NaAg3Sr2S4 (space group Cm) by LDA => average electron effective mass 0.17 m₀
Na2ZnB2O5 (space group C2/c, monoclinic) by r2SCAN => electric field gradient Vzz at Na -1.64 ×10²¹ V/m², ηQ(Na) 0.84, modulus of the sodium nuclear quadrupole coupling e²Qq/h 4.13 MHz, Na NQR frequency ν_NQR (highest line) 2.29 MHz, electric field gradient Vzz at Zn 1.84 ×10²¹ V/m², ηQ(Zn) 0.20
CuBe2GaS4 (space group I-42m, tetragonal) by r2SCAN (remark: signs depend on the cell's orientation) => piezoelectric stress constant (e14) -0.14 C m⁻², piezoelectric stress constant (e36) -0.04 C m⁻²
La4Co3CrO12 (space group P-1, triclinic) by r2SCAN+U => conduction-band density-of-states effective mass 1.1 m₀, effective density of states in the conduction band at room temperature 3e+19 cm⁻³, energy separation to the next conduction band of the same spin 0.08 eV, absolute energy difference between the majority- and minority-spin conduction band edges 0.05 eV, valence-band hole effective mass 4.3 m₀, hole density-of-states effective mass 3.5 m₀
NaAgGaCl5 (space group C2/c, monoclinic) by r2SCAN+rVV10 => E_above_hull 67 meV/atom, cohesive energy per atom 3.11 eV atom⁻¹, crystal density 3.02 g cm⁻³
NH4NiPO4·H2O (space group Pmn21) by r2SCAN+U+rVV10 => E_above_hull 0.0 meV/atom, crystal density 2.77 g cm⁻³; vs experiment: density 2.7 g/cm³ (orthorhombic)
4H-SiC, carbon interstitial neighboring a magnesium atom occupying a silicon lattice site (C_i–Mg_Si) by HSE06 (remark: Mg_Si–C_i can rearrange into a lower defect) => total magnetization for charge state q = +1 1 μB, total magnetization for charge state q = 0 0 μB, total magnetization for charge state q = -1 1 μB, total magnetization for charge state q = -2 0 μB
V5Te4 (space group C2/m, monoclinic) by r2SCAN+rVV10 => bulk elastic modulus 54 GPa
Ag2Ge2Sb2Se5S (space group Pc, monoclinic) by r2SCAN => shear modulus G 14 GPa, modulus of elasticity in tension 36 GPa
Sc2Ni2Sn (space group P4/mbm, tetragonal) by r2SCAN => atomic volume 16.8 Å³/atom; vs experiment: volume 17.00 Å³/atom (diffraction)
ordered Mg0.75Hg0.25Se(110) surface (space group P-43m, cubic), MgHgSe2 termination above Mg2Se2 and, on the other side, Mg2Se2 termination above MgHgSe2 by r2SCAN+rVV10 => mean E_surf 0.55 J m⁻², energy of occupied surface states above the valence band maximum 0.15 eV, mean surface stress (fxx + fyy)/2 (tension positive) 0.2 N/m
Rh3InSnSe2 (space group R-3m, rhombohedral), free carriers (electrons) by r2SCAN + SOC (remark: The undoped crystal's own electrons and holes change the coefficient by 10 μV/K or more up to 10²¹ per cm³ at 300 K, up to 10²¹ at 600 K and up to 10²¹ at 900 K, and the second set's often at heavier doping and lower temperature too. Those values hang on the overlap, and on giving electrons and holes the same relaxation time. r2SCAN can close a real gap. HSE06 gives these bands no gap) => S (300 K, doping 1e+18 cm⁻³) -17 uV/K, S (300 K, doping 1e+19 cm⁻³) -17 uV/K, S (300 K, doping 1e+20 cm⁻³) -19 uV/K, S (300 K, doping 1e+21 cm⁻³) -25 uV/K
fluorite-type UN2 by HSE06 => ε∞ 14.9, refractive index 3.86, optical birefringence 0.000, reflectance in the transparent region below the gap 0.346, clamped-ion polarisability 7.16 Å³ per formula unit
rhombohedral Al4C3 (space group R-3m) by r2SCAN + SOC => Sa (undoped, 900 K) -660 uV/K, Seebeck coefficient Sc of the undoped material at 900 K -555 uV/K
Ba2SnTe2Se2(10-1) surface (space group P21/m, monoclinic), Ba termination above Te by r2SCAN+rVV10 => mean of the two principal surface stresses (tension positive) 0.1 N/m
Bi6SnTe10 (space group R-3m, rhombohedral) by r2SCAN+rVV10 => conduction-band density-of-states effective mass 0.25 m₀, effective density of states in the conduction band at room temperature 3.1e+18 cm⁻³, energy difference between the first and second conduction bands 0.07 eV, valence-band hole effective mass 0.52 m₀, hole density-of-states effective mass 0.51 m₀, effective valence band density of states (300 K) 9.1e+18 cm⁻³